First-principles data

1. melt-quenched amorphous Se-As-Sb-Te (21 at.% As, 16 at.% Sb and 13 at.% Te, balance Se): r2SCAN+rVV10 (remark: a learned potential made the glass; its conductivities tend to be high) minimum thermal conductivity at room temperature (Cahill-Pohl model) 0.26 W/m·K, κ_min (Cahill-Pohl, high-T limit) 0.26 W/m·K, compressional wave velocity 2.22 km/s, transverse acoustic velocity 1.19 km/s
2. AlFeRhTa (F-43m, No. 216): r2SCAN + SOC magnetocrystalline anisotropy energy per unit volume -0.96 MJ/m³, MAE -0.34 meV per magnetic atom
3. P4mm BaTiO3(100) covered by Im-3m Cs(100): r2SCAN+rVV10 minimum distance across the interface d_min 2.91 angstrom, interfacial dipole shift -2.23 eV
4. Al2Ba2Si3 (C2/m, No. 12): r²SCAN Si–Si nearest-neighbor distance 2.29 angstrom, NN Al–Si separation 2.55 angstrom, NN Ba–Si separation 3.22 angstrom
5. scheelite zirconium germanate: HSE06 calculated band gap 5.83 eV
6. orthorhombic perovskite GdO3Ru, u: 6.5, double counting: following, bands: pbesol, kelvin: 600: PBEsol+DMFT at 600 K with U = 6.5 eV magnetic-ion share of the DMFT DOS at the gap edge where that share is smaller (0 if gapless or if a wide band sets the gap) 0.00 %
7. potassium tetrafluorobromate(III) (KBrF4) (I4/mcm, No. 140), mobile holes (h⁺): HSE06 + SOC (remark: The holes are so heavy that they may hop rather than move in bands, which the calculation assumes) thermoelectric power at 600 K and a carrier density of 1e+18 cm⁻³ 852 μV/K, thermoelectric power at 600 K and a carrier density of 1e+19 cm⁻³ 654 μV/K, thermoelectric power at 600 K and a carrier density of 1e+20 cm⁻³ 455 μV/K, thermoelectric power at 600 K and a carrier density of 1e+21 cm⁻³ 252 μV/K
8. La5Sb3 (P63/mcm, No. 193): r2SCAN+rVV10 mean atomic volume 32.7 Å³ per atom
9. CuLi2P (F-43m, No. 216): PBEsol mean atomic volume 11.6 Å³ per atom; vs observed: CuLi2P (P-3m1): volume 13.68 Å³/atom (diffraction)
10. Ga2O9Pr4 (P21/c, No. 14), Mg_Pr center, Wyckoff position 4e at (0.17, 0.62, 0.57): r2SCAN with HSE06 band edges (remark: 4f levels left out) (+2/+1) charge transition level above the VBM 1.03 eV, (+2/+1) charge transition level below the CBM 4.12 eV, (+1/-1) charge transition level above the VBM 1.37 eV, (+1/-1) charge transition level below the CBM 3.78 eV
11. Bi2ErK3Te6 (C2/m, No. 12): r2SCAN+rVV10 electron DOS effective mass 0.86 m_e, conduction band effective density of states Nc at room temperature 2e+19 cm⁻³, energy separation to the next conduction band 0.39 eV, effective hole mass 0.93 m_e, density-of-states mass md* for holes 5.4 m_e, hole effective density of states (Nv) at room temperature 3.1e+20 cm⁻³
12. SrSiTeO6 (P-31c): r²SCAN CBM effective mass 0.59 m_e
13. matlockite-type strontium fluoroiodide: r2SCAN+rVV10 shifted to the HSE06 gap photon energy at which the direct absorption coefficient reaches 1 μm⁻¹ 5.72 eV, calculated excess of the optical onset over the energy gap 0.19 eV, photon energy at which the direct absorption coefficient reaches 10 μm⁻¹ 6.05 eV, direct-transition absorption coefficient α(589 nm) 0.00 per μm, limiting efficiency of a 0.5-micrometre-thick solar cell based on the direct absorption spectrum 0.0 %
14. Bi2BrO4Tb (P4/mmm, No. 123), F_O center, in the growth environment that most promotes this defect: r2SCAN with HSE06 band edges formation energy at the VBM for charge state +1 -1.72 eV
15. Pt7Sb2Y (I4/mmm, No. 139): r²SCAN worst-axis ρ0λ 19.8 ×10⁻¹⁶ Ω m²
16. Ba5Nb2O9(O2) (C2/c), interstitial H: r2SCAN, against HSE06's band edges formation energy of interstitial H⁺ with the Fermi level at the valence band maximum -1.29 eV
17. NiGeSe (Pca21): r²SCAN shear modulus 72 GPa, Young modulus 178 GPa
18. Al4AuPt3Y2 (P-4m2, No. 115): r²SCAN reflectance at 450 nm 53 %, reflectance at 550 nm 62 %, reflectance at 633 nm 63 %, reflectance at 650 nm 64 %
19. manganese sulphate (MnSO4) (Pmn21, No. 31): r2SCAN+U switching energy barrier ΔE (upper limit) 502 meV atom⁻¹, upper limit of the intrinsic coercive field 98.6 MV/cm, nonpolar reference energy per atom above the polar state 502 meV atom⁻¹
20. As4GeMg2Si (I-4, No. 82): HSE06 calculated band gap 1.84 eV
21. C7Y4 (P21/c, No. 14), H_i center: r2SCAN with HSE06 band edges (+1/0) charge transition level above the VBM 0.30 eV, donor ionization energy (+1/0) 0.00 eV
22. Ba5O14V5 (10-10) surface (P-3m1, No. 164), terminated by Ba2VO2 over O: r²SCAN surface energy γ̄ (mean of top and bottom surfaces) 0.92 J m⁻², mean surface stress (fxx + fyy)/2 (tension positive) 0.8 N/m
23. Ca2CuGe2 (C2/m), +0.5% uniaxial strain along [100]: PBEsol mean atomic volume 20.8 Å³ per atom
24. Li4P2Sr (R-3m, No. 166): PBEsol min. optical phonon freq. at Γ (imag. as negative) 118.4 cm^-1, orientation-averaged phonon thermal conductivity at room temperature 3.778 W/m·K, in-plane (⊥ c) lattice thermal conductivity at room temperature 4.242 W/m·K, lattice thermal conductivity parallel to c (300 K) 2.851 W/m·K, lattice thermal conductivity (κxx + κyy + κzz)/3 at room temperature with one isotope per element 3.831 W/m·K
25. AuBa3Bi3 (Imm2, No. 44): r2SCAN+rVV10 absorptive part of the interband relative permittivity at 0.5 eV 19, absorptive part of the interband relative permittivity at 0.75 eV 13, absorptive part of the interband relative permittivity at 1 eV 14, absorptive part of the interband relative permittivity at 1.25 eV 9.7, absorptive part of the interband relative permittivity at 1.5 eV 12, absorptive part of the interband relative permittivity at 2 eV 16
26. CuO4RbW (I-4, No. 82), biaxially strained by +1.5% in the (001) plane: DD-r2SCANH calculated minimum direct energy gap 4.654 eV
27. orthorhombic antiperovskite Ca3OSi (Pnma, No. 62): r²SCAN (remark: without LO-TO splitting) ω_max(Γ) 432 cm^-1
28. Pd4SnSb (Pnma): r²SCAN ħω_p 4.67 eV, √⟨v_F²⟩ 7.52 ×10⁵ m/s, interconnect figure of merit ρλ 18.0 ×10⁻¹⁶ Ω m², smallest intraband plasma frequency 4.35 eV, largest intraband plasma frequency 4.98 eV, ρ0λ along the best axis 17.4 ×10⁻¹⁶ Ω m²
29. chlorine (Cl) (Cmce, No. 64), external pressure of 6 GPa: G0W0+BSE binding energy of the first direct exciton 1.670 eV, n(589 nm) with excitonic effects 2.087
30. ZrSeS/MoSi2N4 van der Waals heterostructure: HSE06 with r2SCAN's spin-orbit shift calculated Eg(bottom layer) 2.40 eV, calculated Eg(top layer) 1.38 eV
31. Fe2SiTa (Cmcm, No. 63): r²SCAN 3d orbital population per Fe atom (occupied states) 6.8, mean energy of the filled iron 3d states measured from the Fermi level -2.51 eV, 5d orbital population per Ta atom (occupied states) 4.2, mean energy of the filled tantalum 5d states measured from the Fermi level -2.74 eV, 3p orbital population per Si atom (occupied states) 3.1, mean energy of the filled silicon 3p states measured from the Fermi level -4.42 eV
32. CuEuIn4 (Cmcm, No. 63): r²SCAN r2SCAN full-QHA average linear CTE at room temperature 23.7 10⁻⁶/K, percentage of the positive CTE contribution offset by negative-Grüneisen modes at room temperature (r2SCAN) 0.00 %, Eα² at room temperature (Young's modulus E, mean linear CTE α from r2SCAN) 31.8 J/(m³ K²)